Simulation summary

AlB2-type tantalum diboride (TaB2) in P6/mmm, #191 by PET-OMAD-S (machine-learned potential) => lowest optical phonon at the zone centre (negative if imaginary) 388.7 cm⁻¹, mean linear thermal expansion coefficient at 300 K 7.555 10⁻⁶/K, thermal expansion coefficient across the c axis at 300 K -3.173 10⁻⁶/K, thermal expansion coefficient along the c axis at 300 K 29.01 10⁻⁶/K, mean Grüneisen parameter at 300 K 1.965, heat capacity at constant pressure at 300 K 50.91 J/(mol K) [measured: linear thermal expansion coefficient = 8.2 10⁻⁶/K, linear thermal expansion coefficient = 5.85 10⁻⁶/K (polycrystal, in the basal plane, 298 to 1023 K, high-temperature X-ray diffraction), linear thermal expansion coefficient = 7.14 10⁻⁶/K (along c, 300 to 1000 K, X-ray diffraction), heat capacity = 48.1 J/(mol K) (hexagonal, 298 K)]
tetragonal potassium hydrogen fluoride (KHF2), at 8 gigapascals by GGA-PBEsol => lowest optical phonon at the zone centre (negative if imaginary) 80.78 cm⁻¹, mean linear thermal expansion coefficient at 300 K 17.18 10⁻⁶/K, mean Grüneisen parameter at 300 K 1.390, heat capacity at constant pressure at 300 K 69.08 J/(mol K), entropy at 298.15 K 83.40 J/(mol K) [measured: KHF2 (I4/mcm) at ambient pressure: standard entropy = 104.3 J/(mol K) (298.15 K, evaluated compilation); KHF2 (tetragonal, I4/mcm) at ambient pressure: heat capacity = 76.82 J/(mol K) (298 K)]
half-Heusler LiInSi by PET-OMAD-S (machine-learned potential) => lowest optical phonon at the zone centre (negative if imaginary) 242.8 cm⁻¹, mean linear thermal expansion coefficient at 300 K 17.69 10⁻⁶/K, mean Grüneisen parameter at 300 K 1.437, heat capacity at constant pressure at 300 K 69.39 J/(mol K), entropy at 298.15 K 88.77 J/(mol K)
tetragonal TaNi3 by GGA-PBEsol => lowest optical phonon at the zone centre (negative if imaginary) 163.9 cm⁻¹, mean linear thermal expansion coefficient at 300 K 8.575 10⁻⁶/K, thermal expansion coefficient across the c axis at 300 K 7.185 10⁻⁶/K, thermal expansion coefficient along the c axis at 300 K 11.36 10⁻⁶/K, mean Grüneisen parameter at 300 K 1.923, heat capacity at constant pressure at 300 K 95.36 J/(mol K)
In2AlAs3 in P3m1, #156 by PET-OMAD-S (machine-learned potential) => lowest optical phonon at the zone centre (negative if imaginary) 38.00 cm⁻¹, mean linear thermal expansion coefficient at 300 K 5.805 10⁻⁶/K, thermal expansion coefficient across the c axis at 300 K 7.276 10⁻⁶/K, thermal expansion coefficient along the c axis at 300 K 2.861 10⁻⁶/K, mean Grüneisen parameter at 300 K 0.677, heat capacity at constant pressure at 300 K 140.52 J/(mol K)
CaTl3 in Pm-3m, #221 by GGA-PBEsol => lowest optical phonon at the zone centre (negative if imaginary) 52.36 cm⁻¹, mean linear thermal expansion coefficient at 300 K 27.42 10⁻⁶/K, mean Grüneisen parameter at 300 K 2.144, heat capacity at constant pressure at 300 K 105.12 J/(mol K), entropy at 298.15 K 218.48 J/(mol K)
LiAg2Al in Fm-3m by DFT-LDA => lowest optical phonon at the zone centre (negative if imaginary) 109.3 cm⁻¹, mean linear thermal expansion coefficient at 300 K 17.90 10⁻⁶/K, mean Grüneisen parameter at 300 K 2.006, heat capacity at constant pressure at 300 K 94.04 J/(mol K), entropy at 298.15 K 129.96 J/(mol K)
chalcopyrite lithium gallium ditelluride (LiGaTe2) by GGA-PBEsol => lowest optical phonon at the zone centre (negative if imaginary) 41.83 cm⁻¹, mean linear thermal expansion coefficient at 300 K 9.294 10⁻⁶/K, mean Grüneisen parameter at 300 K 0.622, heat capacity at constant pressure at 300 K 93.48 J/(mol K), entropy at 298.15 K 154.04 J/(mol K) [measured: linear thermal expansion coefficient = 9.8 10⁻⁶/K (chalcopyrite, 303 to 563 K, variable-temperature powder XRD)]
LiPtIn2 in Fm-3m by PET-OMAD-S (machine-learned potential) => lowest optical phonon at the zone centre (negative if imaginary) 113.8 cm⁻¹, mean linear thermal expansion coefficient at 300 K 16.70 10⁻⁶/K, mean Grüneisen parameter at 300 K 2.089, heat capacity at constant pressure at 300 K 96.96 J/(mol K), entropy at 298.15 K 153.92 J/(mol K)
BGaP2 in P-4m2, #115 by GGA-PBEsol => lowest optical phonon at the zone centre (negative if imaginary) 161.1 cm⁻¹, mean linear thermal expansion coefficient at 300 K 4.228 10⁻⁶/K, thermal expansion coefficient across the c axis at 300 K 3.960 10⁻⁶/K, thermal expansion coefficient along the c axis at 300 K 4.763 10⁻⁶/K, mean Grüneisen parameter at 300 K 0.723, heat capacity at constant pressure at 300 K 76.68 J/(mol K)
Ga2NP in R3m, #160 by PET-OMAD-S (machine-learned potential) => lowest optical phonon at the zone centre (negative if imaginary) 95.31 cm⁻¹, mean linear thermal expansion coefficient at 300 K 6.642 10⁻⁶/K, thermal expansion coefficient across the c axis at 300 K 9.488 10⁻⁶/K, thermal expansion coefficient along the c axis at 300 K 0.950 10⁻⁶/K, mean Grüneisen parameter at 300 K 0.971, heat capacity at constant pressure at 300 K 82.72 J/(mol K)
defect chalcopyrite zinc gallium sulfide (ZnGa2S4) in I-4, #82 by GGA-PBEsol => lowest optical phonon at the zone centre (negative if imaginary) 104.2 cm⁻¹, mean linear thermal expansion coefficient at 300 K 7.527 10⁻⁶/K, mean Grüneisen parameter at 300 K 0.602, heat capacity at constant pressure at 300 K 156.52 J/(mol K), entropy at 298.15 K 199.71 J/(mol K) [measured: ZnGa2S4 (phase not stated): heat capacity = 164.6 J/(mol K) (300 K, smoothed values)]
2H-silver gallate (AgGaO2) in P6_3/mmc, #194 by GGA-PBEsol => lowest optical phonon at the zone centre (negative if imaginary) 39.62 cm⁻¹, mean linear thermal expansion coefficient at 300 K 8.076 10⁻⁶/K, thermal expansion coefficient across the c axis at 300 K 10.24 10⁻⁶/K, thermal expansion coefficient along the c axis at 300 K 3.747 10⁻⁶/K, mean Grüneisen parameter at 300 K 1.318, heat capacity at constant pressure at 300 K 80.64 J/(mol K)
ZnCdTe2 in P-4m2, #115 by PET-OMAD-S (machine-learned potential) => lowest optical phonon at the zone centre (negative if imaginary) 44.14 cm⁻¹, mean linear thermal expansion coefficient at 300 K 6.713 10⁻⁶/K, mean Grüneisen parameter at 300 K 0.663, heat capacity at constant pressure at 300 K 97.20 J/(mol K), entropy at 298.15 K 176.64 J/(mol K)
FeSi-type ruthenium monosilicide (RuSi) in P2_13, #198 by GGA-PBEsol => lowest optical phonon at the zone centre (negative if imaginary) 162.3 cm⁻¹, mean linear thermal expansion coefficient at 300 K 5.643 10⁻⁶/K, mean Grüneisen parameter at 300 K 1.417, heat capacity at constant pressure at 300 K 43.20 J/(mol K), entropy at 298.15 K 44.88 J/(mol K)
Ga3AlP4 in R3m, #160 by PET-OMAD-S (machine-learned potential) => lowest optical phonon at the zone centre (negative if imaginary) 60.68 cm⁻¹, mean linear thermal expansion coefficient at 300 K 4.462 10⁻⁶/K, thermal expansion coefficient across the c axis at 300 K 3.989 10⁻⁶/K, thermal expansion coefficient along the c axis at 300 K 5.408 10⁻⁶/K, mean Grüneisen parameter at 300 K 0.598, heat capacity at constant pressure at 300 K 173.60 J/(mol K)
RbYS2 in R-3m, #166 by PET-OMAD-S (machine-learned potential) => lowest optical phonon at the zone centre (negative if imaginary) 75.60 cm⁻¹, mean linear thermal expansion coefficient at 300 K 16.93 10⁻⁶/K, thermal expansion coefficient across the c axis at 300 K 14.20 10⁻⁶/K, thermal expansion coefficient along the c axis at 300 K 22.40 10⁻⁶/K, mean Grüneisen parameter at 300 K 1.523, heat capacity at constant pressure at 300 K 96.32 J/(mol K)
LiBeP in P4/nmm, #129 by GGA-PBEsol => lowest optical phonon at the zone centre (negative if imaginary) 196.5 cm⁻¹, mean linear thermal expansion coefficient at 300 K 17.08 10⁻⁶/K, thermal expansion coefficient across the c axis at 300 K 16.06 10⁻⁶/K, thermal expansion coefficient along the c axis at 300 K 19.14 10⁻⁶/K, mean Grüneisen parameter at 300 K 1.266, heat capacity at constant pressure at 300 K 60.75 J/(mol K)
CdMgTe2 in R3m by GGA-PBEsol => lowest optical phonon at the zone centre (negative if imaginary) 33.70 cm⁻¹, mean linear thermal expansion coefficient at 300 K 4.733 10⁻⁶/K, mean Grüneisen parameter at 300 K 0.469, heat capacity at constant pressure at 300 K 95.84 J/(mol K), entropy at 298.15 K 171.52 J/(mol K)
IrO2 in P42/mnm, at 12 GPa by GGA-PBEsol => lowest optical phonon at the zone centre (negative if imaginary) 142.8 cm⁻¹, mean linear thermal expansion coefficient at 300 K 1.636 10⁻⁶/K, mean Grüneisen parameter at 300 K 0.619, heat capacity at constant pressure at 300 K 50.94 J/(mol K), entropy at 298.15 K 48.09 J/(mol K) [measured: IrO2 (P42/mnm) at ambient pressure: linear thermal expansion coefficient = 3.8 10⁻⁶/K (in the basal plane, 300 K), heat capacity = 60 J/(mol K) (298.15 K); IrO2 (tetragonal, P42/mnm) at ambient pressure: standard entropy = 51 J/(mol K) (298 K)]
MgTiS3 in R-3, #148 by GGA-PBEsol => lowest optical phonon at the zone centre (negative if imaginary) 94.96 cm⁻¹, mean linear thermal expansion coefficient at 300 K 11.55 10⁻⁶/K, mean Grüneisen parameter at 300 K 1.372, heat capacity at constant pressure at 300 K 113.95 J/(mol K), entropy at 298.15 K 136.90 J/(mol K)
L12 ZrIr3 by GGA-PBEsol => lowest optical phonon at the zone centre (negative if imaginary) 142.4 cm⁻¹, mean linear thermal expansion coefficient at 300 K 6.585 10⁻⁶/K, mean Grüneisen parameter at 300 K 2.242, heat capacity at constant pressure at 300 K 98.28 J/(mol K), entropy at 298.15 K 137.60 J/(mol K)
wurtzite CuI in P63mc by PET-OMAD-S (machine-learned potential) => lowest optical phonon at the zone centre (negative if imaginary) 39.07 cm⁻¹, mean linear thermal expansion coefficient at 300 K 13.16 10⁻⁶/K, thermal expansion coefficient across the c axis at 300 K 16.30 10⁻⁶/K, thermal expansion coefficient along the c axis at 300 K 6.885 10⁻⁶/K, mean Grüneisen parameter at 300 K 1.253, heat capacity at constant pressure at 300 K 49.30 J/(mol K) [measured: CuI (F-43m): linear thermal expansion coefficient = 19.2 10⁻⁶/K, heat capacity = 54.8 J/(mol K)]
AuGa2 in Fm-3m by GGA-PBEsol => lowest optical phonon at the zone centre (negative if imaginary) 142.7 cm⁻¹, mean linear thermal expansion coefficient at 300 K 15.51 10⁻⁶/K, mean Grüneisen parameter at 300 K 1.876, heat capacity at constant pressure at 300 K 75.09 J/(mol K), entropy at 298.15 K 125.82 J/(mol K)